First-principles data

compound	space group	method	bulk modulus K [GPa]	lab value
Ga₃RhY₃Ge₂	No. 189	r²SCAN	96	-
Ca3Au2As	P-3m1	r²SCAN	51	-
Ag₄CaSb₂	No. 166	r²SCAN	59	-
Ca₅Si₂N₆	No. 12	r²SCAN	104	-
Cu₃Ti₃C	No. 227	r²SCAN	172	-
pyrochlore Y2Ti2O7	Fd-3m	GGA-PBE	185	bulk modulus = 170.7 GPa (single crystal, resonant ultrasound spectroscopy)
BaLa2Fe2O7	I4/mmm	r²SCAN	159	-
VWNiPt3	Pmm2	r²SCAN	264	-
InZnCdOF₅	No. 7	r2SCAN+rVV10	60	-
Ga₁₂CuMg₃	No. 123	r²SCAN	62	-
ZnAgSr₂	No. 11	r²SCAN	28	-
AlI₃O₉	No. 173	r²SCAN	40	-
Mg₃YLa₄	No. 123	r²SCAN	33	-
Al₂SrC₂	No. 164	r²SCAN	122	-
Ta₂PbBa₃O₉	No. 164	r²SCAN	105	-
SrMgAu	Pnma	r²SCAN	44	-
SrCu6Ge2	P4/mmm	r²SCAN	93	-
CdHg4Zn3S8	P3m1	Stillinger-Weber (force field)	81	-
Al₄AuPt₃La₂	No. 115	r²SCAN	119	-
SnCdCs₂Se₄	No. 121	r2SCAN+rVV10	23	-
Fe₆HfGe₆	No. 191	r²SCAN	145	-
ZnPtY₂	No. 38	GGA-PBEsol	86	-
Fe₂Mn	No. 12	r²SCAN	116	-
Pd₂As	No. 189	r²SCAN	153	-
Hf2TiN	Immm	r²SCAN	166	-
HgCrTeO6	P312	r²SCAN	121	-
Al₂TeSe₂	No. 9	r2SCAN+rVV10	35	-
CuTiS2	R3m	r²SCAN	87	-
Hg₃Zn₅S₈	No. 156	Stillinger-Weber (force field)	86	-
IrSbSe	No. 14	r²SCAN	136	-
Hf4C3As	P63/mmc	r²SCAN	209	-
TiAgGa2	P4/mmm	MACE-MPA-0 (machine-learned potential)	104	-